DFT results

- AlBaGeH (space group P3m1, no. 156), at 8 GPa: DFT (PBEsol) volume 18.2 Å³/atom; vs expt.: AlBaGeH (P3m1) at ambient pressure: volume = 21.32 Å³/atom (300 K, diffraction)
- GaAlO3 (space group R3m): hybrid DFT (HSE06) computed least direct gap 4.91 eV, density 5.07 g/cm³, energy above competing phases 57 meV/atom; vs expt.: GaAlO3 (alloy, R-3c): band gap = 6.45 eV (film, XPS energy-loss onset)
- Ba3MgGeN4 (space group Pnna): hybrid DFT (HSE06) computed band gap 2.38 eV
- B6La (space group Pm-3m, no. 221), at 5 GPa: DFT (PBEsol) volume 9.8 Å³/atom; vs expt.: B6La (Pm-3m) at ambient pressure: volume = 10.26 Å³/atom (diffraction)